DFT results

perovskite BaSnO3, vanadium atom occupying a Sn lattice site, x_V = 25% | HSE06 | calculated maximum gap around the Fermi energy: 1.489 eV | calculated HOMO-LUMO energy gap ΔEHL: 1.352 eV | M_tot per cell: 1 μB | maximum site-projected spin moment: 1.018 μB [experimental value: undoped BaSnO3 (cubic perovskite, Pm-3m): band gap 2.99 eV (single crystal, 300 K, optical absorption)]
Cs2MgBr4 (Pnma) | r2SCAN+rVV10 | cell volume per atom: 38 Å3/atom
Rb2AgBiBr6 (Fm-3m) | HSE06 | calculated Eg (direct): 3.21 eV
LiInSiTe4 (I-4) | r2SCAN+rVV10 | calculated bandgap: 1.6 eV
RbAuI3 (I4/mmm) | r2SCAN+rVV10 | ΔHf: -0.7 eV/atom
KCaBi (P4/nmm) | r²SCAN | total magnetic moment per atom: 0.0 μ_B/atom
PdTeSe (P-3m1) | r2SCAN+rVV10 | total magnetic moment per atom: 0.0 μ_B/atom
1T-HfS2, biaxial ε∥ = +1.5%, (0001) plane | optB88-vdW | strain energy Es: 5.177 meV per atom | average in-plane stress (σxx + σyy)/2 (tensile > 0): 2.421 GPa
Tm4RhHg3 (Im-3m) | r²SCAN | ΔHf: -0.6 eV/atom
PaNiP (P63/mmc) | r²SCAN | ΔHf: -1.2 eV/atom
B2 MgTl (Pm-3m) | r2SCAN+rVV10 | total magnetic moment per atom: 0.0 μ_B/atom
TiAlN2 (P-4m2) | GGA-PBEsol | C13: 155.1 GPa | C33: 288.2 GPa | C44: 98.29 GPa | Poisson's ratio (Hill): 0.316 | polycrystalline longitudinal sound velocity: 9.059 km/s | polycrystalline shear wave velocity: 4.695 km/s
Mo3Al5 (P4/mmm) | r²SCAN (remark: doubtful: the cell is unstable against strain in DFT) | C11: 182.3 GPa | C12: 213.0 GPa | C13: 105.8 GPa | C33: 269.7 GPa | C44: 89.68 GPa
Ba7O4I6 (Cm) | r2SCAN+rVV10 | crystallographic density Dx: 5.02 g/cc | crystal binding energy relative to isolated atoms: 4.55 eV/atom
monoclinic Cu2SiS3 (Cc) | r2SCAN+rVV10 | ΔHf: -0.6 eV/atom
Ba2Ca(BO3)2 (C2/m) | r²SCAN | cell volume per atom: 14 Å3/atom [experimental value: volume 13.76 Å³/atom (diffraction)]